Sn3Al2N4 [P-3m1]
functional: r²SCAN+rVV10
average volume per atom: 14.5 A^3/atom

CoHfSi3 [Cmmm]
functional: r2SCAN meta-GGA
average volume per atom: 14.6 A^3/atom

SnNi2Sb [P-6m2], (11-20)-plane biaxial strain: +2.25%
functional: MS1
average volume per atom: 17.0 A^3/atom

He [Pm-3n]
functional: r²SCAN+D3(BJ)-ATM+SOC
remark: doubtful: the cell may not be fully relaxed
average volume per atom: 36.6 A^3/atom

L10 FeNi [P4/mmm]
functional: r2SCAN meta-GGA
remark: not the ground state
average volume per atom: 11.2 A^3/atom
experimental value: volume = 11.49 Å³/atom (diffraction)

Ga3AlN4 [Amm2]
functional: GFN1-xTB (tight binding)
average volume per atom: 12.8 A^3/atom

CsKAgF5 [Pmm2], 2 + 2 superlattice
functional: r2SCAN meta-GGA
average volume per atom: 20.1 A^3/atom

SnGaPt4 [P4/mmm]
functional: r2SCAN meta-GGA
average volume per atom: 17.9 A^3/atom

Zn4HfSc3 [P4/mmm]
functional: HSE03+SOC
average volume per atom: 18.7 A^3/atom

Hf2Pb3O10 [Pca21]
functional: r2SCAN meta-GGA
average volume per atom: 13.1 A^3/atom

Zn2Sb2O7 [C2/m]
functional: Hartree-Fock
average volume per atom: 14.5 A^3/atom

MoTaZn2O6 [P21/m]
functional: r²SCAN+U
average volume per atom: 10.9 A^3/atom